- ZnFeGaO4 (Imma): r2SCAN+U second-order elastic constant C11 317 GPa, second-order elastic constant C12 101 GPa, second-order elastic constant C13 155 GPa, second-order elastic constant C22 313 GPa, second-order elastic constant C23 154 GPa, second-order elastic constant C33 263 GPa
- Li5TlO4 (P42/nmc), O vacancy, site 8g at 0.25 0.64 0.02: DD-RSH-CAM (remark: further charges may be stable) (2+/1+) thermodynamic transition level above the valence band edge 2.48 eV, (2+/1+) thermodynamic transition level below the conduction band edge 2.40 eV, (1+/0) thermodynamic transition level above the valence band edge 2.74 eV, (1+/0) thermodynamic transition level below the conduction band edge 2.14 eV
- CaPd5As2 (I4/mmm): DFT-r2SCAN volume per atom 17.1 Å3/atom
- Heusler Co₂FeGa, chromium substitutional on iron, 12.5% Cr-doped: PBEsol+DMFT largest persistent d-electron local moment in the paramagnet 2.566 Bohr magnetons, maximum instantaneous local moment of a d shell 3.020 Bohr magnetons
- Pd₃Sc₂Zn₄ (C2/m, monoclinic): DFT-r2SCAN second-order elastic constant C11 168 GPa, second-order elastic constant C12 111 GPa, second-order elastic constant C13 78.9 GPa, second-order elastic constant C22 154 GPa, second-order elastic constant C23 103 GPa, second-order elastic constant C33 175 GPa
- ClGeH₃ (Cmc2₁, orthorhombic), under 4.5 GPa: GW (G0W0@HSE06) calculated minimum vertical band gap 7.564 eV
- Ba₂ClH₃ (P3̄m1, trigonal): DFT-r2SCAN energy above the convex hull 3 meV per atom, cohesive energy per atom 3.31 eV atom⁻¹, ρ_calc 4.20 g/cm^3
- GdScO3 (R-3), at 300 K: DFT-r2SCAN phononic part of the thermal conductivity for heat flow along the crystallographic a axis 6.8 W m-1 K-1, b-axis lattice thermal conductivity 6.8 W m-1 K-1, c-axis phonon thermal conductivity kph 6.8 W m-1 K-1; vs observed: GdScO3 (Pnma): thermal conductivity = 3.5 W/(m K) (350 K, 3-omega)
- F₆GaV (R3̄, rhombohedral), evaluated at temperature T = 600 K: r2SCAN+U phononic part of the thermal conductivity for heat flow along the crystallographic a axis 4.3 W m-1 K-1, b-axis lattice thermal conductivity 4.3 W m-1 K-1, c-axis phonon thermal conductivity kph 6.0 W m-1 K-1
- tetragonal HfSiO₄(100)/cubic Na₂O(111) heterojunction: r2SCAN+rVV10 with HSE06 band edges hole barrier from HfSiO₄ into Na₂O -2.35 eV, electron barrier from Na₂O into HfSiO₄ 1.34 eV
- Al₄Co₂NbTa (P4̄m2, tetragonal): DFT-HSE06 calculated electronic band gap 0.00 eV
- In3GaN2As2 (Cm): DFT-PBEsol volume per atom 19.7 Å3/atom